CoMnSb (cubic fluorite-like, F-43m, Z = 4) by measurement -> cell volume V 205.4 Å³
K3NaSe2O8 (P-3m1, Z = 1, diffraction) by measurement -> cell volume V 228.1 Å³
Ti3NiS6 (R-3, hexagonal axes, Z = 3, diffraction) by measurement -> cell volume V 508.4 Å³
Cs2TeBr6 (Fm-3m, Z = 4, single crystal, 293 K, single-crystal X-ray diffraction) by measurement -> cell volume V 1301 Å³